In the lab, TiH2 (I4/mmm) shows a heat capacity of 30.3 J/(mol K) (298.15 K) and a standard entropy of 29.7 J/(mol K) (298.15 K). In the lab, TiH2 (Fm-3m) shows a linear thermal expansion coefficient of 12.53 10⁻⁶/K (powder, 303 to 673 K, in-situ EXAFS). We ran PBEsol on ε-TiH2 and found that its lowest zone-centre optic mode frequency (negative when imaginary) is 1144 cm-1, its average linear thermal expansion coefficient at 300 K is 5.391 10⁻⁶/K, its macroscopic Grüneisen parameter at 300 K is 1.097, its constant-pressure heat capacity at 300 K is 27.756 J/(mol K) and its standard entropy at 298.15 K is 27.024 J/(mol K).

We ran PET-OMAD-S (machine-learned potential) on BaAlGeH (space group P3m1) and found that its average linear thermal expansion coefficient at 300 K is 15.23 10⁻⁶/K, its macroscopic Grüneisen parameter at 300 K is 1.331, its constant-pressure heat capacity at 300 K is 77.56 J/(mol K) and its standard entropy at 298.15 K is 111.48 J/(mol K).

We ran PBEsol on YAlGe (space group I4_1md) and found that its lowest zone-centre optic mode frequency (negative when imaginary) is 55.22 cm-1, its average linear thermal expansion coefficient at 300 K is 12.35 10⁻⁶/K, its macroscopic Grüneisen parameter at 300 K is 1.693, its constant-pressure heat capacity at 300 K is 70.20 J/(mol K) and its standard entropy at 298.15 K is 96.51 J/(mol K).

When BaCdPF (space group P4/nmm) is calculated with self-consistent phonons (a learned potential corrected by r²SCAN, on DFT's structure as the potential relaxed it when warm), the minimum T with no imaginary phonon modes (SCPH + r²SCAN-corrected MLIP) is 0.0 K, the lowest cell-doubling ω_static (SCPH, 300 K, r2SCAN-corrected MLP) is 36 cm-1, the static ω(Γ) of the lowest optical branch at T = 300 K (SCPH, ML potential corrected to r2SCAN) is 55 cm-1, the SCPH static frequency of the lowest Γ-point optical mode (if polar) at 300 K with an r2SCAN-corrected MLIP is 55 cm-1, the static ω_min in the supercell (SCPH, r2SCAN-corrected ML potential, T = 300 K) is 36 cm-1 and the SCPH phonon entropy Sph(300 K) from an ML potential with an r²SCAN correction is 144.0 J/(mol K).

When CaNiH3 (space group Pm-3m) is calculated with r²SCAN, harmonic, the edge wavenumber ratio ν_high/ν_low for the first gap in the r2SCAN lattice vibration spectrum (1 in the absence of a gap) is 2.69, the phonon zero-point energy computed with the r2SCAN functional is 120.7 meV per atom, the DFT (r2SCAN) vibrational entropy at T = 298 K is 64.5 J/(mol K), the harmonic vibrational heat capacity at 298 K calculated with r2SCAN is 63.5 J/(mol K) and the ω_tilt of the octahedra in r2SCAN (< 0 if imaginary) is 695 cm-1.

We ran PBEsol on ordered Sn0.25Si0.75 (space group P3m1) (remark: doubtful: differences from other cells or methods may come from unequal k-meshes, smearings or other settings) and found that its average linear thermal expansion coefficient at 300 K is 0.156 10⁻⁶/K, its macroscopic Grüneisen parameter at 300 K is 0.022, its constant-pressure heat capacity at 300 K is 21.45 J/(mol K) and its standard entropy at 298.15 K is 27.69 J/(mol K).

We ran PBEsol on Heusler ScPd2Sn and found that its lowest zone-centre optic mode frequency (negative when imaginary) is 79.38 cm-1, its average linear thermal expansion coefficient at 300 K is 15.09 10⁻⁶/K, its macroscopic Grüneisen parameter at 300 K is 2.727, its constant-pressure heat capacity at 300 K is 101.08 J/(mol K) and its standard entropy at 298.15 K is 167.04 J/(mol K).

When LiAlSn2As4 (space group I-4) is calculated with r²SCAN+rVV10, harmonic, at constant volume, the harmonic vibrational heat capacity at 298 K calculated with r2SCAN is 180.8 J/(mol K).

As measured, Fe (Im-3m) has a linear thermal expansion coefficient of 11.7 10⁻⁶/K (ingot iron) and a standard entropy of 27.3 J/(mol K) (298.15 K, evaluated compilation). As measured, Fe (bcc, Im-3m) has a Grüneisen parameter of 1.6. As measured, Fe (α, bcc, Im-3m) has a heat capacity of 25 J/(mol K) (298 K). We ran PET-OMAD-S (machine-learned potential) on Fe (space group Fm-3m) and found that its average linear thermal expansion coefficient at 300 K is 11.12 10⁻⁶/K, its macroscopic Grüneisen parameter at 300 K is 2.622, its constant-pressure heat capacity at 300 K is 23.28 J/(mol K) and its standard entropy at 298.15 K is 25.01 J/(mol K).

When AlBP2 (space group R3m) is calculated with PET-OMAD-S (machine-learned potential), the standard entropy at 298.15 K is 66.32 J/(mol K).

When Ba3PbF8 (space group Pm-3m) is calculated with PBEsol, the average linear thermal expansion coefficient at 300 K is 20.88 10⁻⁶/K, the macroscopic Grüneisen parameter at 300 K is 1.997, the constant-pressure heat capacity at 300 K is 290.4 J/(mol K) and the standard entropy at 298.15 K is 398.3 J/(mol K).

When Nb3Ga2 (space group P4/mbm) is calculated with PBEsol, quasi-harmonic to first order, at constant pressure, the PBEsol specific heat at constant pressure at 300 K is 118.0 J/(mol K).

When Rh2BeGe (space group Fm-3m) is calculated with PBEsol, harmonic, the ω_upper/ω_lower for the first phonon band gap (PBEsol, 1 if none) is 1.2, the E_ZPE from PBEsol phonons is 38.9 meV per atom and the vibrational entropy at 298 K (PBEsol) is 113.6 J/(mol K).

We ran PBEsol, quasi-harmonic to first order, at constant pressure on CeCoSi2 (space group Cmcm) and found that its PBEsol specific heat at constant pressure at 300 K is 93.2 J/(mol K).

When ordered Sc0.5Al0.5N (space group P-4m2) is calculated with PBEsol, the lowest zone-centre optic mode frequency (negative when imaginary) is 268.9 cm-1, the average linear thermal expansion coefficient at 300 K is 3.273 10⁻⁶/K, the macroscopic Grüneisen parameter at 300 K is 0.710, the constant-pressure heat capacity at 300 K is 34.72 J/(mol K) and the standard entropy at 298.15 K is 27.78 J/(mol K).

When K2Na2BaSb2 (space group R-3m) (element: Ba) is calculated with r²SCAN+rVV10, harmonic, at constant volume, the harmonic vibrational heat capacity at 298 K calculated with r2SCAN is 170.1 J/(mol K).

We ran PBEsol, harmonic on Li3UO4 (space group I4/mmm) and found that its vibrational entropy at 298 K (PBEsol) is 168.0 J/(mol K), its lowest phonon frequency at cell-doubling q-points (PBEsol, negative if imaginary) is 66 cm-1, its PBEsol wavenumber of the highest mode at q = 0 with no LO-TO correction is 598 cm-1, its PBEsol mean phonon frequency ⟨ω⟩ is 312 cm-1, its E_ZPE from PBEsol phonons is 58.0 meV per atom and its ω_upper/ω_lower for the first phonon band gap (PBEsol, 1 if none) is 1.

When Ho2SbTe (space group P-6m2) is calculated with PBEsol, quasi-harmonic to first order, at constant pressure, with the electrons' part, if any, the PBEsol specific heat at constant pressure at 300 K is 99.6 J/(mol K).

When CaAlF5 (space group Pnma) is calculated with a learned potential, harmonic, on a structure that the potential relaxed and DFT didn't, the MLIP ratio of the top to the bottom of the first phonon gap (1 if gapless) is 1, the zero-point vibrational energy (ZPVE) from a machine-learning interatomic potential is 61.6 meV per atom and the vibrational contribution to the entropy at T = 298 K (ML potential) is 145.6 J/(mol K).

In the lab, Cu0.5Ni0.5 (alloy, Fm-3m) shows a heat capacity of 24 J/(mol K) (nominal 50/50 alloy). We ran PET-OMAD-S (machine-learned potential) on L10 NiCu (space group P4/mmm) and found that its lowest zone-centre optic mode frequency (negative when imaginary) is 193.3 cm-1, its average linear thermal expansion coefficient at 300 K is 14.10 10⁻⁶/K, its macroscopic Grüneisen parameter at 300 K is 2.253, its constant-pressure heat capacity at 300 K is 47.50 J/(mol K) and its standard entropy at 298.15 K is 57.60 J/(mol K).

We ran a learned potential, harmonic, on a structure that the potential relaxed and DFT didn't on TiAl3-type Pd3Tl (space group I4/mmm) and found that its MLIP ratio of the top to the bottom of the first phonon gap (1 if gapless) is 1, its zero-point vibrational energy (ZPVE) from a machine-learning interatomic potential is 23.5 meV per atom and its vibrational contribution to the entropy at T = 298 K (ML potential) is 158.0 J/(mol K).

When Li2TlAlS4 (space group I-42m) is calculated with PET-OMAD, quasi-harmonic to first order, at constant pressure (on a structure that the potential relaxed and DFT didn't), the constant-pressure heat capacity at 300 K from a machine-learning potential is 174.4 J/(mol K).

When CaSi2 (space group I4_1/amd) is calculated with PBEsol, the lowest zone-centre optic mode frequency (negative when imaginary) is 115.2 cm-1, the average linear thermal expansion coefficient at 300 K is 12.49 10⁻⁶/K, the macroscopic Grüneisen parameter at 300 K is 1.258, the constant-pressure heat capacity at 300 K is 68.13 J/(mol K) and the standard entropy at 298.15 K is 81.00 J/(mol K).

When CuIr (space group P4/mmm) is calculated with PBEsol, the lowest zone-centre optic mode frequency (negative when imaginary) is 167.5 cm-1, the average linear thermal expansion coefficient at 300 K is 10.57 10⁻⁶/K, the macroscopic Grüneisen parameter at 300 K is 2.524, the constant-pressure heat capacity at 300 K is 50.68 J/(mol K) and the standard entropy at 298.15 K is 73.74 J/(mol K).